{"compound": "La4SbTe2", "space_group": "I-42d", "system": "pH: 7", "method": "a Pourbaix diagram (r2SCAN+rVV10, with tabulated energies of ions and oxides)", "thermodynamic driving force for aqueous decomposition at pH 7 and a potential of 1.23 V [eV atom⁻¹]": 5.89, "fraction of non-O, non-H atoms dissolved or released as gas at pH 7 and 1.23 V [%]": 100, "V(O-containing solid products)/V(parent) at pH 7, E = 1.23 V": 0.0}
{"compound": "cubic Al6Sr4O12Te", "space_group": "I-43m, no. 217", "system": "pH: 7", "method": "a Pourbaix diagram (r2SCAN, with tabulated energies of ions and oxides)", "thermodynamic driving force for aqueous decomposition at pH 7 and a potential of 1.23 V [eV atom⁻¹]": 0.48, "fraction of non-O, non-H atoms dissolved or released as gas at pH 7 and 1.23 V [%]": 46}
{"compound": "cubic ZrBa6O8", "space_group": "Fm-3m, no. 225", "system": "pH: 7", "method": "a Pourbaix diagram (r2SCAN, with tabulated energies of ions and oxides)", "thermodynamic driving force for aqueous decomposition at pH 7 and a potential of 1.23 V [eV atom⁻¹]": 0.93, "fraction of non-O, non-H atoms dissolved or released as gas at pH 7 and 1.23 V [%]": 86, "V(O-containing solid products)/V(parent) at pH 7, E = 1.23 V": 0.1}
{"compound": "zinc-blende MgSe", "space_group": "F-43m", "system": "pH: 7", "method": "a Pourbaix diagram (r2SCAN, with tabulated energies of ions and oxides)", "thermodynamic driving force for aqueous decomposition at pH 7 and a potential of 1.23 V [eV atom⁻¹]": 3.54, "fraction of non-O, non-H atoms dissolved or released as gas at pH 7 and 1.23 V [%]": 100, "V(O-containing solid products)/V(parent) at pH 7, E = 1.23 V": 0.0}